{"compound": "AgSc2Se", "space_group": "Cmcm, #63", "method": "r2SCAN meta-GGA", "density [g/cm³]": 5.56, "energy above competing phases [meV/atom]": 38, "cohesive energy [eV/atom]": 4.37, "states at Fermi level [per eV per atom]": 0.52}
{"compound": "Pb2HgMgP4", "space_group": "I-4, #82", "method": "DFT (PBEsol)", "lowest optical phonon at the zone centre (negative if imaginary) [cm⁻¹]": 42.02, "lattice thermal conductivity along the c axis at 300 K [W/(m K)]": 4.147}
{"compound": "Nb6C2N", "space_group": "P-3m1, #164", "method": "r2SCAN meta-GGA", "formation energy [eV per atom]": -0.74}
{"compound": "Co2MgLa2", "space_group": "P4/mbm, #127", "method": "r2SCAN meta-GGA", "electrons per atom (filled shells, La 5d)": 2.6, "band centre from the Fermi level (filled shells, La 5d) [eV]": -1.75, "electrons per atom (filled shells, La 4f)": 0.2, "band centre from the Fermi level (filled shells, La 4f) [eV]": -1.19, "electrons per atom (filled shells, Co 3d)": 7.8, "band centre from the Fermi level (filled shells, Co 3d) [eV]": -2.00}
{"compound": "Ru9Li", "space_group": "P-6m2, #187", "method": "r2SCAN meta-GGA", "formation energy [eV per atom]": 0.06}
{"compound": "cubic MgRh2O4 (110) covered by cubic ZrO2 (110)", "method": "r2SCAN+rVV10 with HSE06 band edges", "valence offset (film less substrate) [eV]": -1.68, "conduction offset (film less substrate) [eV]": 0.199}
{"compound": "TiTa4Nb5", "space_group": "P4/mmm", "method": "r2SCAN meta-GGA", "volume [Å³ per atom]": 18.0}
{"compound": "AlNiY3S7", "space_group": "P6_3, #173", "method": "HSE06 hybrid DFT", "theoretical least direct gap [eV]": 3.02}
{"compound": "In2CuPd", "space_group": "Fm-3m, #225", "method": "HSE06 hybrid DFT", "lowest optical phonon at the zone centre (negative if imaginary) [cm⁻¹]": 87.35}
{"compound": "calcium iron arsenide (CaFe2As2)", "space_group": "P-3m1, #164", "method": "DFT (PBEsol)", "remark": "not the ground state; without LO-TO splitting", "highest zone-center phonon [cm⁻¹]": 311}
{"compound": "LiRbGeBr4", "space_group": "P2_1/m, #11", "method": "HSE06 hybrid DFT", "theoretical least direct gap [eV]": 3.51, "theoretical band gap with spin-orbit coupling [eV]": 3.48}
{"compound": "tetragonal TiAlN2 (001) [rock salt (100)] on a rhombohedral Bi2Se3 (0001) substrate", "method": "r2SCAN+rVV10 with HSE06 band edges", "remark": "this method failed a lab check: a barrier's change between two metals on one substrate", "hole barrier [eV]": 1.41}
{"compound": "Ta4GaTe8", "space_group": "F-43m, #216", "method": "r2SCAN+rVV10", "density [g/cm³]": 8.73}
{"compound": "Ru2CsAs2", "space_group": "I4/mmm, #139", "system": "(101) facet, slab thickness = 11.6 Å", "method": "r2SCAN meta-GGA", "density of states within about 0.2 eV of the Fermi level [states/eV per atom]": 0.708}
{"compound": "SiN1.333 glass", "system": "Pd_Si, site-averaged", "method": "HSE06 hybrid DFT", "remark": "this method failed its lab check in oxides; a learned potential made the glass; the carrier often lies away from the defect", "transition level above valence band (+1/0) [eV]": 0.47, "transition level below conduction band (+1/0) [eV]": 3.74}
{"compound": "ZnCu5Sc6", "space_group": "Cmmm, #65", "system": "(010) facet, slab thickness = 20.5 Å", "method": "HSE06 hybrid DFT", "theoretical band gap [eV]": 0.00}
{"compound": "Hf2Sc2C3", "space_group": "C2/m, #12", "method": "r2SCAN meta-GGA", "resistivity times mean free path along worst axis [×10⁻¹⁶ Ω m²]": 40.9}
{"compound": "TaNdNaKO5", "space_group": "P4/nmm, #129", "method": "r2SCAN meta-GGA", "quadrupole coupling size (Na) [MHz]": 1.71, "highest NQR line (Na) [MHz]": 0.856, "field gradient Vzz (Ta) [×10²¹ V/m²]": 24.0, "field gradient's asymmetry (Ta)": 0.00, "quadrupole coupling size (Ta) [MHz]": 1838, "highest NQR line (Ta) [MHz]": 394}
{"compound": "Ni3SiB", "space_group": "C2/m", "method": "r2SCAN meta-GGA", "mean Bader charge (Ni) [e]": -0.09, "mean Bader charge (Si) [e]": 0.51, "mean Bader charge (B) [e]": -0.24}
{"compound": "BiPdSr", "space_group": "Pnma, #62", "system": "dilute Cu solute", "method": "r2SCAN+rVV10", "remark": "it replaces Pd; with a chemical potential of -0.45 eV for the replaced atom", "heat of solution from its element [eV]": 0.30}
{"compound": "ZrSc2CoO6", "space_group": "Pna2_1, #33", "method": "r2SCAN+U", "magnetic moment [μB per atom]": 0.00}
{"compound": "Pt3Ge2", "space_group": "Cmcm, #63", "method": "r2SCAN meta-GGA", "volume [Å³ per atom]": 16.2, "observed": "Pt3Ge2 (Pnma): volume = 15.83 Å³/atom (diffraction)"}
{"compound": "NiTi2Si2", "space_group": "P4/mbm, #127", "method": "r2SCAN meta-GGA", "theoretical band gap [eV]": 0.00}
{"compound": "AgCuLa2Si2", "space_group": "P-6m2, #187", "method": "r2SCAN meta-GGA", "field gradient Vzz (La) [×10²¹ V/m²]": -2.55, "field gradient's asymmetry (La)": 0.00, "quadrupole coupling size (La) [MHz]": 12.7, "highest NQR line (La) [MHz]": 2.72, "field gradient Vzz (Cu) [×10²¹ V/m²]": 8.32, "field gradient's asymmetry (Cu)": 0.00}